First-principles data

* Sn2Be3P4Se [P1]: HSE06 with spin-orbit coupling where it matters, at 300 K electron density-of-states effective mass (HSE06) 0.87 m₀
* Na2ZnPH [P21/m]: DFT-r2SCAN mean net atomic charge of Na from Bader analysis 0.83 e, mean net atomic charge of Zn from Bader analysis 0.53 e, mean net atomic charge of P from Bader analysis -1.55 e, mean net atomic charge of H from Bader analysis -0.64 e
* Rb2N3I [P4/mbm]: r²SCAN+rVV10 mean net atomic charge of Rb from Bader analysis 0.84 e, mean net atomic charge of N from Bader analysis -0.29 e, mean net atomic charge of I from Bader analysis -0.80 e
* Sm2PrCs3Se6 [C2/m]: r²SCAN+rVV10 m*_DOS (electrons) 1.2 m₀, conduction band effective density of states Nc at 300 K 3.3e+19 per cm³, gap to the next-higher conduction band 0.47 eV, effective mass (holes) 0.82 m₀, hole density-of-states effective mass 1.5 m₀, effective valence band density of states (300 K) 4.7e+19 per cm³
* MnIrGe [P-62m]: DFT-r2SCAN average Bader volume of Mn 10.5 Å³, average Bader volume of Ir 19.6 Å³, average Bader volume of Ge 14.0 Å³
* AlFeGe (0 0 1) surface [P4/nmm], 21.9 Å film: r²SCAN+rVV10 electronic density of states near the Fermi level (within about 0.2 eV) 0.501 states/eV per atom
* Pd4ScY3 [Pmmm]: DFT-r2SCAN CIELAB lightness 75, CIELAB a* 6, colour coordinate b* 16, CIE 1976 a,b chroma 17
* BaCa4Se5 [C2/m]: r²SCAN+rVV10 mean net atomic charge of Ba from Bader analysis 1.40 e, mean net atomic charge of Ca from Bader analysis 1.51 e, mean net atomic charge of Se from Bader analysis -1.49 e
* Pt4MoV [P4/mmm]: DFT-r2SCAN intraband plasma frequency 4.99 eV, rms electron group velocity at EF 4.99 ×10⁵ m/s, resistivity–mean free path product (ρλ) 12.0 ×10⁻¹⁶ Ω m², smallest principal plasma frequency 2.63 eV, max. plasma freq. 5.82 eV, ρλ along the most favorable axis 9.10 ×10⁻¹⁶ Ω m²
* Na2PdSe2 [Cmc21]: DFT-PBEsol (remark: doubtful) low-frequency dielectric constant 14.0
* SeO2 (selenium dioxide) [P4_12_12]: r²SCAN+rVV10 net spin moment 0.00 Bohr magnetons per atom
* IrRuSc2 [P4/mmm]: DFT-r2SCAN formation enthalpy -0.88 eV atom⁻¹
* Fe3Mg2Ge [P6_3/mmc]: DFT-r2SCAN 3d orbital population per Fe atom (occupied states) 6.8, mean energy of the filled iron 3d states measured from the Fermi level -2.49 eV, 4s orbital population per Ge atom (occupied states) 1.6, mean energy of the filled germanium 4s states measured from the Fermi level -9.21 eV, 4p orbital population per Ge atom (occupied states) 3.7, mean energy of the filled germanium 4p states measured from the Fermi level -3.69 eV
* YTaO4 (yttrium tantalate) [I4_1md]: DFT-PBEsol calculated direct gap Eg,dir 3.598 eV; vs observed: YTaO4 (C2/c): optical gap 5.0 eV (single crystal, absorption edge from Tauc plots of polarized transmittance)
* RhCuS2 [R-3m]: DFT-HSE06 formation enthalpy -0.60 eV atom⁻¹
* Nb3ZrLaCa3O12 [Pc], double counting: following, bands: pbesol, kelvin: 600: PBEsol+DMFT at 600 K, paramagnetic DMFT bandgap Eg in the PM phase 0.0 eV, DMFT mass renormalization 2.03, electronic specific heat coefficient γ per formula unit from dynamical mean-field theory 48.7 mJ/(mol K²), largest long-lived local moment of the paramagnet along a single axis from dynamical mean-field theory 1.07 Bohr magnetons, largest DMFT instantaneous local moment m_inst along the spin quantisation axis 1.79 Bohr magnetons